Lanthanum
First ionisation energy: 5.58 eV

Bromine
First ionisation energy: 11.81 eV

Argon
First ionisation energy: 15.76 eV

Gadolinium
First ionisation energy: 6.15 eV